Calculated properties

compound; space group; method; remark; ΔE_f [eV/atom]; experiment
Hg2MgS3; Cc; DFT (PBEsol); doubtful: it relaxed to a cell whose proportions differ from the given one's by over 8%; -0.6; -
CaRu2BGe2; P4/mmm; hybrid DFT (HSE06); doubtful: it includes the strain energy of another functional's geometry; -0.6; -
Cd2MgS3; P63mc; PET-OMat-S (machine-learned potential); -; -0.9; -
LaPPd2Sn; P4/nmm; DFT (r2SCAN); -; -1.0; -
Mn2O4Sr; Pmmn; r2SCAN+U; -; -2.4; -
Rh4RuZr5; P4/mmm; DFT (r2SCAN); -; -0.8; -
Cu4MgMnS8Si2; Pm; DFT (PBEsol); -; -0.6; -
VCoIr6; P4/mmm; DFT (r2SCAN); -; -0.2; -
NaSbTe2; R-3m; DFT (PBEsol); -; -0.4; -
Rb2U3RuO12; R-3m; DFT (r2SCAN); -; -2.7; -
Tl3BS3; P21/m; r2SCAN+rVV10; -; -0.5; -
rutile GeO2; -; PBE+D3; -; -1.7; formation enthalpy = -580.1 kJ/mol, or -2.004 eV/atom (298.15 K)
O7Si2Ti2; C2/m; hybrid DFT (HSE06); -; -3.0; -
Cd4CoMo12O48Zn7; P1; r2SCAN+U; -; -1.8; -
AsCs3Ga3H3Sb2; R3; optB88-vdW; -; -0.4; -
Au2Hf; I4/mmm; WC; -; -0.6; -
BaPbS4Sr2; Imma; r2SCAN+rVV10; -; -2.0; -
AuGe13Si17P; P1; DFT (r2SCAN); -; 0.0; -
O6Sc3V; R-3; r2SCAN+U; -; -3.6; -
PbSbTi2Zr2; I4mm; hybrid DFT (HSE06); -; -0.5; -
AgCSc3; Pm-3m; DFT (r2SCAN); -; -0.5; -
Ba7CaO48Pt8Te8; P312; r2SCANh; -; -1.5; -
Be2CuGe3Hf3; P-62m; DFT (r2SCAN); -; -0.5; -
AuCl2IK4; P2/m; r2SCAN+rVV10; -; -1.6; -
Au9BiGa2; P6/mmm; DFT (r2SCAN); -; 0.0; -
Fe2O5Ti; C2/c; r2SCAN+U; -; -2.3; Fe2O5Ti (pseudobrookite, Cmcm): formation enthalpy = -1753.5 kJ/mol (298 K)
CSn3; R-3m; DFT (PBEsol); -; 0.5; -
V4GaSiC2; P-6m2; r2SCAN+SOC; -; -0.6; -
AgBa2BiO6; C2/m; DFT (r2SCAN); -; -1.7; -
MnO6TeY; C2/c; r2SCAN+U; -; -2.3; -
Au2GaHgZn; P3m1; DFT (PBEsol); -; -0.1; -
NbSi2Ti; Amm2; PET-MAD-S 1.6 (machine-learned potential); -; -0.8; -